Crystal & Symmetry & System & Method & Remark & Result \\
\hline
ZrPtAl & P-62c & - & r2SCAN & - & superconducting gap parameter Δ 0.96 meV; relative width of the superconducting gap distribution 23 %; London penetration depth λ$_{L}$ 130 nm; SC coherence length (ξ) 23 nm; γ (with electron-phonon mass enhancement) 10 mJ/(K² mol of formula units); spin-summed Fermi-level DOS 0.79 per eV per atom \\
Mg$_{6}$GaBi intermetallic & Amm2 & - & r2SCAN & - & ħω_p 5.65 eV; r.m.s. Fermi speed 9.37 ×10⁵ m/s; interconnect figure of merit ρλ 15.3 ×10⁻¹⁶ Ω m²; minimum unscreened plasma frequency 5.17 eV; ω$_{p}$,max 5.90 eV; product of bulk resistivity and mean free path (ρ$_{0λ}$) along the optimal axis 14.2 ×10⁻¹⁶ Ω m² \\
LiTiPdTl intermetallic & F$\bar{4}$3m & - & BEEF-vdW & - & average volume per atom 16.9 A^3/atom \\
Sc$_{3}$RuRh$_{2}$Ga$_{3}$ intermetallic & P$\bar{6}$2m & - & HSE06 & doubtful: it includes the strain energy of another functional's geometry & E$_{f}$ -0.92 eV per atom \\
La$_{4}$AuGeO & Cmcm & - & r2SCAN & - & electronic density of states at the Fermi level N(E$_{F}$) 0.56 per eV per atom \\
lutetium aluminum garnet (Lu$_{3}$Al$_{5}$O$_{12}$) & - & (100) face & r2SCAN & - & γ$_{surf}$ 2.00 J/m² \\
strontium ruthenium oxide (SrRuO$_{3}$) & P6$_{3}$/mmc & - & r2SCAN & - & mean Sr Bader volume 16.4 Å^3; mean Ru Bader volume 10.1 Å^3; mean O Bader volume 12.2 Å^3 \\
Ba$_{4}$SrH$_{4}$(CN$_{2}$)$_{3}$ & R$\bar{3}$m & - & an estimate of Ce³⁺'s light (PBEsol ΔSCF and a learned potential's force constants, scaled to measurement) & - & predicted energy of the 5d–4f luminescence of Ce³⁺ 2.79 eV \\
LaRuAsO & P4/nmm & - & r2SCAN & - & unscreened Drude plasma energy 2.53 eV; lowest of the three principal unscreened plasma energies 0.27 eV; lowest plasmon energy 13.07 eV; solar absorptance of an opaque sample 61 %; daylight transmittance of a 10 nm film 31 %; width of the hyperbolic region 0.26 eV \\
Ba2YbTaO6 & Fm-3m & - & r2SCAN & - & effective density of states for holes at T = 300 K 1.8e+20 cm^-3; splitting between the top valence band and the next same-spin band 0.00 eV; energy separation between the spin-up and spin-down valence-band maxima 0.44 eV \\
CuSbTe$_{3}$ & P2$_{1}$/m & - & r2SCAN+rVV10 & - & unscreened Drude plasma energy 3.02 eV; lowest of the three principal unscreened plasma energies 1.60 eV; lowest plasmon energy 16.60 eV; solar absorptance of an opaque sample 46 %; daylight transmittance of a 10 nm film 20 %; width of the hyperbolic region 0.00 eV \\
KSnH & Ama2 & - & r2SCAN & - & electron effective mass m* 0.47 m_e \\
beta-Si$_{3}$N$_{4}$ & - & Al$_{Si}$-V$_{N}$ associate & HSE06 & shallow levels aren't counted & highest charge state in which the defect is stable 2 e; most negative stable charge state -2 e \\
palladium platinum antimonide (PdPtSb$_{2}$) & P$\bar{3}$m1 & Sn$_{Sb}$, 1 out of 18 & r2SCAN+SOC & doubtful: it includes the strain energy of another functional's geometry & energy of substitution -0.21 eV \\
RhAg2F8 & C2/m & (100) surface, 9.6 Å film & LDA & doubtful: it includes the strain energy of another functional's geometry & γ$_{surf}$ 0.45 J/m² \\
TiPd$_{2}$Cu$_{4}$ intermetallic & C2/m & constrained to the TiPd$_{2}$Au$_{4}$ lattice & BEEF-vdW & - & N(E) within ~0.2 eV of E$_{F}$ 0.529 states/eV per atom \\